Q: What does DFT (r2SCAN) give for a NiSc(111) slab (space group Pm-3m, No. 221) (outermost layer Ni, subsurface Sc)?
A: The work function is 3.83 eV.

Q: What does r2SCAN+rVV10 give for beta-trisilicon tetranitride?
A: The net magnetic moment is 0.00 μB per atom.

Task: estimate the DFT (r2SCAN) result for Ba2BiPt4Sn3 (space group P-4m2, No. 115).
Answer: mean Bader charge (Ba) 1.32 e, mean Bader charge (Pt) -1.13 e, mean Bader charge (Sn) 0.52 e and mean Bader charge (Bi) 0.29 e

Task: estimate the DFT (r2SCAN) result for Ta2RuSi2 (space group P4/mbm).
Answer: field gradient Vzz (Ta) -16.5 ×10²¹ V/m², field gradient's asymmetry (Ta) 0.37, quadrupole coupling size (Ta) 1261 MHz, highest NQR line (Ta) 266 MHz, field gradient Vzz (Ru) -0.94 ×10²¹ V/m² and field gradient's asymmetry (Ru) 0.00

Q: What does RPBE give for AgHf (space group P4/nmm, No. 129)?
A: The volume is 20.3 Å³ per atom.

Task: estimate the hybrid DFT (HSE06) result for the N_S defect in Ge8SSe7 (space group P-1, No. 2) (remark: further charges may be stable).
Answer: emission width at 300 K (electron capture at charge 0) 0.32 eV

Q: What does r2SCAN with HSE06 band edges give for N on O's site in Nb2MoO8 (space group P1) (site 1a at 0.24 0.58 0.63, in the growth that favours it most) (remark: further charges may be stable)?
A: The formation energy with Fermi level at valence band top (charge +2) is 1.41 eV, the formation energy with Fermi level at valence band top (charge +1) is 3.14 eV, the formation energy with Fermi level at valence band top (charge 0) is 4.61 eV and the formation energy with Fermi level at valence band top (charge -1) is 5.88 eV.

Q: What does DFT (PBEsol) give for Al2LaO6Sc (space group P4/mmm, No. 123) ((1,1) superlattice)?
A: The bulk modulus is 212 GPa.

Task: estimate the r2SCAN+rVV10 result for CdCl2(0001) covered by NiSi(011), lattice match 2 (remark: this method failed a lab check: work of separation).
Answer: work of separation 0.229 J/m²

Task: estimate the r2SCAN+rVV10 result for C19H20Ru (space group P-1, No. 2).
Answer: energy above hull 161 meV/atom, cohesive energy 5.00 eV/atom and density 1.72 g/cm³

Task: estimate the r2SCAN+rVV10 result for AgPd3S4 (space group Pm-3n, No. 223) (remark: the magnetic order is undecided).
Answer: largest atomic moment 0.05 μB, magnetisation 0.02 T, size of the spin polarisation at Fermi level 19 % and lead of parallel spins over the best other order 2 meV per magnetic atom

Q: What does DFT (r2SCAN) give for PuRhH3 (space group Pm-3m)?
A: The states at Fermi level with spin-orbit coupling is 0.63 per eV per atom.

Task: estimate the DFT (r2SCAN) result for VNiPd2 (space group I4/mmm).
Answer: bulk modulus 194 GPa

Q: What does hybrid DFT (HSE06) give for Zn2CoF6 (space group C2/c)?
A: The theoretical least direct gap is 4.51 eV.

As measured, Ni3Sn (Pm-3m) has a volume of 13.03 Å³/atom (diffraction).
Q: What does DFT (r2SCAN) give for Cu3Au-type Ni3Sn?
A: The volume is 12.5 Å³ per atom.

Task: estimate the DFT (r2SCAN) result for YPd4In (space group F-43m).
Answer: field gradient Vzz (Y) 0.00 ×10²¹ V/m², field gradient Vzz (Pd) -9.84 ×10²¹ V/m², field gradient's asymmetry (Pd) 0.00, quadrupole coupling size (Pd) 157 MHz, highest NQR line (Pd) 47.1 MHz and field gradient Vzz (In) 0.00 ×10²¹ V/m²

Task: estimate the DFT (r2SCAN) result for Sc3MgCu8 (space group P3m1).
Answer: resistivity times mean free path along worst axis 18.9 ×10⁻¹⁶ Ω m²

Q: What does MACE-MPA-0+D3(BJ) (machine-learned potential) give for Hg3Te4Zn (space group Amm2, No. 38)?
A: The lowest optical phonon at the zone centre (negative if imaginary) is 15.42 cm⁻¹.

Q: What does HSE06+BSE give for scandium orthoniobate (ScNbO4) (space group P2/c, No. 13) (at the lattice parameters of AlNbO4)?
A: The binding energy of the lowest direct exciton is 0.566 eV and the refractive index at 589 nm with excitons is 2.322.

Q: What does DFT (r2SCAN) give for Ga3Ge2PtSr3 (space group P-62m, No. 189)?
A: The reflectance (450 nm) is 48 %, the reflectance (550 nm) is 56 %, the reflectance (633 nm) is 59 % and the reflectance (650 nm) is 58 %.

Q: What does r2SCAN with HSE06 band edges give for YRh on 4H-SiC(000-1) (remark: this method failed its lab check)?
A: The electron barrier is 1.94 eV and the hole barrier is 1.19 eV.

Q: What does r2SCAN with HSE06 band edges give for Si on Al's site in BaAl(BO3)F2 (space group P-62c) (in the growth that favours it most) (remark: further charges may be stable)?
A: The formation energy with Fermi level in mid gap is 0.24 eV.

Task: estimate the DFT (r2SCAN) result for CuInPr (space group P-62m, No. 189).
Answer: elastic constant (C11) 108 GPa, elastic constant (C12) 41.1 GPa, elastic constant (C13) 65.6 GPa, elastic constant (C33) 94.6 GPa and elastic constant (C44) 45.6 GPa

Task: estimate the hybrid DFT (HSE06) result for Ag2CuF6Ga (space group C2/m, No. 12) (remark: doubtful: it relaxed to a cell whose proportions differ from the given one's by over 8%).
Answer: volume 14.7 Å³ per atom

Experiment gives In3La (Pm-3m) a Debye temperature of 168.5 K (calorimetric, from lattice specific heat above 20 K).
Q: What does DFT (r2SCAN) give for In3La (space group P63/mmc, No. 194) (remark: metallic, and in good metals electrons carry most of the heat)?
A: The bulk over shear modulus is 1.92, the longitudinal sound speed is 3.57 km/s, the transverse sound speed is 1.98 km/s, the mean sound speed is 2.21 km/s, the Debye temperature is 219 K and the minimum lattice thermal conductivity is 0.46 W/(m K).

Q: What does G0W0@r2SCAN+U with spin-orbit coupling give for CuO2Pd (space group P2/m, No. 10) (start: r²SCAN+U)?
A: The splitting of the conduction edge between the spins by G0W0 from r2SCAN+U with spin-orbit coupling is 0.00 eV.

Task: estimate the DFT (r2SCAN) result for Ga8Ni6Si (space group R-3, No. 148).
Answer: resistivity times mean free path along worst axis 19.2 ×10⁻¹⁶ Ω m²

Q: What does DFT (r2SCAN) give for AlCo3Fe2 (space group Cmmm, No. 65)?
A: The interband ε2 (3 eV) is 17 and the interband ε2 (5 eV) is 5.7.

Task: estimate the r2SCAN+rVV10 result for GaSbTe2Y4 (space group P2/m, No. 10).
Answer: reflectance (450 nm) 33 %, reflectance (550 nm) 33 %, reflectance (633 nm) 33 % and reflectance (650 nm) 34 %

Q: What does r2SCAN+rVV10 give for HgLiNaSe2 (space group C2/m, No. 12)?
A: The electron density of states mass is 0.18 m_e, the effective density of conduction states at 300 K is 1.9e+18 per cm³, the distance to the next conduction band is 1.65 eV, the hole mass is 0.56 m_e, the hole density of states mass is 1.6 m_e and the effective density of valence states at 300 K is 5.2e+19 per cm³.

Q: What does r2SCAN+rVV10 give for S8Ta5 (space group P312, No. 149)?
A: The states at Fermi level with spin-orbit coupling is 0.25 per eV per atom and the cohesive energy with spin-orbit coupling is 6.15 eV/atom.

Q: What does DFT (r2SCAN) give for Mg11RhY (space group C2/m, No. 12)?
A: The permittivity at 633 nm (ε1) is -11 and the permittivity at 633 nm (ε2) is 18.